DFT results

formula  space group  system  measured  method  remark  formation energy [eV/atom]
Sr2V0.467Rh0.533O4  I4/mmm  random alloy  -  r2SCAN+U  -  -2.66
fluorite CdF2  Fm-3m  -  formation enthalpy -700.4 kJ/mol (298 K, fluorine bomb calorimetry)  r2SCAN+D4  -  -2.52
cobalt rhodium antimonide CoRhSb₂  Pnnm  -  -  r2SCAN meta-GGA  -  -0.25
zirconium aluminum silicide ZrAlSi  Cmcm  -  -  r2SCAN meta-GGA  -  -0.61
Sc4Ir7P6  Im-3m  -  -  r2SCAN meta-GGA  -  -1.05
Y₂TiNiCu₂Al₃  Amm2  -  -  r2SCAN+rVV10  -  -0.45
MnSe  P4/nmm  -  MnSe (Fm-3m): formation enthalpy -160 kJ/mol (powder, vapour decomposition)  r2SCAN+rVV10  -  -0.88
NiZrF6  R-3  -  -  r2SCAN+U  -  -3.39
Fe₆Ga intermetallic  R3̄m  -  -  r2SCAN meta-GGA  -  -0.07
ordered Mg₀.₅Hg₀.₅Se  I4̄2d  -  -  r2SCAN meta-GGA  -  -0.85
BaZn₂GaAl intermetallic  I4̄m2  -  -  r2SCAN meta-GGA  -  -0.31
epsilon-Bi₂O₃  -  -  Bi2O3 (P21/c): formation enthalpy -137.1 kcal/mol, or -1.189 eV/atom (291 K)  r2SCAN meta-GGA  -  -1.28
EuMg₅ intermetallic  Cmmm  -  -  DFT (PBEsol)  not the ground state  -0.03
PdAl₂ intermetallic  Fm3̄m  -  -  revTPSS  -  -0.52
Ga8N5P3  P3m1  -  -  PET-OMat-S (machine-learned potential)  -  -0.26
manganese zinc germanide Mn₃ZnGe₂  P6/mmm  -  -  HSE06 hybrid DFT  doubtful: it includes the strain energy of another functional's geometry  0.40
Nd(HF)(BF₄)₂F  P2₁/m  -  -  r2SCAN meta-GGA  -  -3.27
lithium americium tantalum oxide LiAm₃TaO₆  R3̄c  -  -  r2SCAN meta-GGA  -  -2.91
cesium sodium mercury fluoride Cs₄NaHg₃F₁₂  Im3̄m  -  -  r2SCAN meta-GGA  -  -2.30
Au₂Zn₃Cu₃ intermetallic  Pmmm  1 + 1 superlattice  -  PET-OMat-S (machine-learned potential)  -  -0.14
Fe2CoGe  F-43m  -  -  RPA@PBEsol  doubtful: it includes the strain energy of another functional's geometry  -0.15
HgAt  F4̄3m  -  -  r2SCAN meta-GGA  -  -0.13
platinum germanide Pt₄Ge  I4/mmm  -  -  r2SCAN meta-GGA  -  -0.24
Ag3AuTe2  I4132  -  -  r2SCAN meta-GGA  -  -0.10